Calculated properties

When monoclinic iron zirconium sulfide FeZr₂S₄ [Cm] (at 300 kelvin) is calculated with r2SCAN, the lattice thermal conductivity κ_L of an individual 100 nm crystallite along the a axis is 3.7 W/m-K, the lattice thermal conductivity along the b axis within a single 100 nm grain is 8.0 W/m-K and the c-axis lattice thermal conductivity of a single 100 nm grain is 5.7 W/m-K.
We ran r²SCAN+U+rVV10 on triclinic Cu₂U₃O₈(CO₃)₂(OH)₂·4H₂O [P1̄] and found that its average Cu Bader charge is 1.32 e, its average U Bader charge is 3.07 e, its average H Bader charge is 0.64 e, its average C Bader charge is 2.40 e and its average O Bader charge is -1.15 e.
We ran DD-RSH-CAM on a tantalum self-interstitial in orthorhombic bismuth tantalum oxide BiTaO₄ [Pnna] and found that its (5+/1+) level relative to the valence band maximum is 3.63 eV and its (5+/1+) level's depth below the conduction band minimum is 1.59 eV.
When triclinic bismuth cobalt iron oxide Bi₄CoFe₃O₁₂ [P1] is calculated with r²SCAN+U, the DOS effective mass m_d* of the conduction band is 6.1 m0, the effective density of states at the conduction band edge at 300 K is 3.7e+20 per cm³, the gap to the next-higher conduction band in the same spin channel is 0.04 eV, the E_CBM(opposite spin) − E_CBM is 0.93 eV, the valence-band hole effective mass is 2.9 m0 and the hole density-of-states effective mass is 4.5 m0.
We ran r2SCAN on orthorhombic intermetallic Zr₃IrCu₂ [Cmmm] and found that its CIELAB lightness is 79, its a* value is 0.00, its b* value is 15 and its chroma C* is 15.
Measurements on MgTa2O6 (P42/mnm) find an optical gap of 4.28 eV (at an unstated temperature, from the absorption edge in transmission, on a single crystal). We ran G0W0 with spin-orbit coupling on orthorhombic magnesium tantalum oxide MgTa₂O₆ [Pnma] and found that its computed bandgap energy is 5.5 eV.
We ran r2SCAN on orthorhombic rhodium silicide Rh₃Si [Pnma] and found that its cell volume per atom is 13 Å³ per atom.
When orthorhombic gadolinium scandium oxide Gd₃ScO₆ [Cmc2₁] is calculated with Boltzmann equation in the hybrid HSE06, the off-diagonal fraction κ_OD/κ_L at 300 K from phonon Boltzmann transport at the HSE06 level is 12.74 % and the HSE06-BTE average phonon linewidth normalized by frequency at 300 K is 2.84 %.
We ran r²SCAN+SOC on hexagonal vanadium telluride V₃Te₄ [P6₃/m] and found that its ΔH_f is -0.3 eV atom⁻¹.
We ran r²SCAN+rVV10 on tetragonal intermetallic SrPt₂Bi₄ [P4₂/mnm] and found that its width of the energy range where the principal components of Re ε differ in sign is 0.00 eV and its ⟨ε_2^inter⟩ (800–2500 nm) is 42.
When hexagonal rubidium molybdenum selenide RbMo₃Se₃ [P6₃/m] is calculated with r²SCAN + SOC (remark: The undoped crystal's own electrons and holes change the coefficient by 10 μV/K or more up to 10²⁰ per cm³ at 300 K, up to 10²⁰ at 600 K and up to 10²⁰ at 900 K, and the second set's often at heavier doping and lower temperature too. Those values, of which some even have their sign reversed, hang on the gap, and on giving electrons and holes the same relaxation time. r2SCAN can close a real gap. HSE06 gives these bands no gap), the thermopower S (undoped, T = 300 K) is -1 μV K⁻¹, the thermopower S (undoped, T = 600 K) is -2 μV K⁻¹ and the thermopower S (undoped, T = 900 K) is -7 μV K⁻¹.
When AuRuTe4 [P2/m] is calculated with r²SCAN+rVV10, the principal component of the electric field gradient at the ruthenium site is 3.54 ×10²¹ V/m², the Ru quadrupolar asymmetry parameter η_Q is 0.64, the Ru quadrupolar coupling magnitude is 39.4 MHz and the Ru NQR frequency ν_NQR (highest line) is 11.1 MHz.
We ran PBEsol on a (111)-oriented L12 Fe₃Ge surface (thickness t = 6.2 Å) and found that its work function Φ is 4.9 eV.
When tetragonal ordered In₀.₅Al₀.₅Sb [I4̄2d] is calculated with r²SCAN+rVV10, the S11 + S12 at 0 K is 13.5 1/TPa, the compliance coefficient S13 (0 K) is -6.94 1/TPa and the compliance coefficient S33 (0 K) is 20.4 1/TPa.
When a (001)-oriented orthorhombic scandium molybdenum germanide Sc₂Mo₃Ge₄ surface [Pnma] (terminated by 2 Sc, with Mo₂Ge beneath) is calculated with r2SCAN, the outward relaxation of surface Sc atoms relative to the slab center is -0.12 Å.
We ran r²SCAN + SOC on antiperovskite Co₃SnC and found that its orbital moment of Co for a-axis magnetisation is 0.011 Bohr magnetons.
We ran r2SCAN on trigonal NbV₃C₂P₂ [P3m1] (remark: metallic, and in good metals electrons carry most of the heat) and found that its bulk-to-shear modulus ratio is 1.50, its longitudinal speed of sound is 8.67 km s⁻¹, its transverse speed of sound is 5.15 km s⁻¹, its Debye sound velocity v_D is 5.70 km s⁻¹, its Debye temperature (Θ_D) is 748 K and its κ_ph,min is 2.0 W/m-K.
When monoclinic silver magnesium fluoride Ag₃MgF₇ [C2/m] is calculated with r2SCAN, the elastic constant C44 is 24.5 GPa, the elastic constant C55 is 20.7 GPa, the elastic constant C66 is 21.0 GPa, the elastic constant C15 is 16.6 GPa, the elastic constant C25 is -4.1 GPa and the elastic constant C35 is 1.6 GPa.
When hexagonal intermetallic PrMgPt [P6̄2m] is calculated with r2SCAN, the bulk modulus is 81 GPa.
When tetragonal KNaGdNbO₅ [P4/nmm] (at 300 kelvin) is calculated with r2SCAN, the phonon frequency at 50% of cumulative κ_lat (grain size 100 nm) is 64 1/cm and the phonon frequency at 90% of cumulative κ_lat (grain size 100 nm) is 389 1/cm.
When trigonal In₆AsN₅ [P31m] is calculated with TASK, the computed direct gap E_g,dir is 0.336 eV.
We ran r2SCAN on TlFeTc2O8 [P-1] and found that its mean combined spin moment of each Fe atom and the polarization it induces is 2.99 Bohr magnetons.
When tetragonal gallium molybdenum oxide GaMoO₄ [I4₁md] is calculated with r²SCAN+U and HSE06 (remark: signs depend on the cell's orientation), the piezoelectric polarisation per unit strain, e15 is 0.07 C/m2, the piezoelectric polarisation per unit strain, e31 is -0.54 C/m2 and the piezoelectric polarisation per unit strain, e33 is -2.25 C/m2.
We ran Boltzmann equation in the hybrid HSE06 on monoclinic neodymium gadolinium aluminum oxide Nd₃GdAl₄O₁₂ [Pm] and found that its off-diagonal fraction κ_OD/κ_L at 300 K from phonon Boltzmann transport at the HSE06 level is 11.87 % and its HSE06-BTE average phonon linewidth normalized by frequency at 300 K is 2.17 %.
When Hg on Ag's site in Ag2HgSiS4 [I-42m] is calculated with r²SCAN with HSE06 band edges, the (1+/0) level relative to the valence band maximum is 1.51 eV and the donor ionization energy (1+/0) is 0.02 eV.
We ran r2SCAN on monoclinic vanadium manganese arsenide VMn₂As₄ [C2/m] and found that its nearest-neighbour Mn–As distance is 2.45 Å and its nearest-neighbour V–As distance is 2.50 Å.
When K2SnAs2 [Ibam] is calculated with r²SCAN+rVV10 shifted to the HSE06 gap, the computed absorption onset energy minus bandgap is 0.36 eV, the direct absorption onset at α = 10 μm⁻¹ is 2.41 eV, the direct contribution to the absorption coefficient at 589 nm is 1.7 per μm and the theoretical maximum power conversion efficiency of a 0.5 μm thick solar cell from direct absorption is 18.0 %.
When unstrained Mn2AlB2 (Cmmm) is measured, the band gap is 0 eV (metallic, no gap). When Mn₂AlB₂ MAB phase ((100) plane strained biaxially by -2.4%) is calculated with PBEsol+DMFT, the computed bandgap energy is 0.0 eV.
We ran PET-MAD-S 1.6 (machine-learned potential) on tetragonal Cs₂AsCl₅ [I4mm] and found that its cell volume per atom is 35 Å³ per atom.
When monoclinic gadolinium ytterbium silver sulfide GdYbAgS₃ [C2/m] is calculated with r2SCAN, the 4d orbital population per Ag atom (occupied states) is 9.8, the occupied Ag 4d band centre relative to E_F is -5.02 eV, the 5d orbital population per Gd atom (occupied states) is 1.9, the 4f orbital population per Gd atom (occupied states) is 7.1, the occupied Gd 4f band centre relative to E_F is -6.08 eV and the 5d orbital population per Yb atom (occupied states) is 1.5.
We ran PBEsol on orthorhombic ZnIn₁₁As₁₀Sb₂ [Fmm2] and found that its computed HOMO-LUMO gap is 0.000 eV.
When monoclinic AgMg(SO₄)₂ [C2/m] is calculated with HSE06, the computed minimum direct energy gap is 1.74 eV.